The electron affinity of palladium is 0.56 eV.

What is the electron affinity of silver? It is 1.30 eV.

Cadmium has no positive electron affinity: its atomic anion is unbound.

What is the electron affinity of indium? It is 0.38 eV.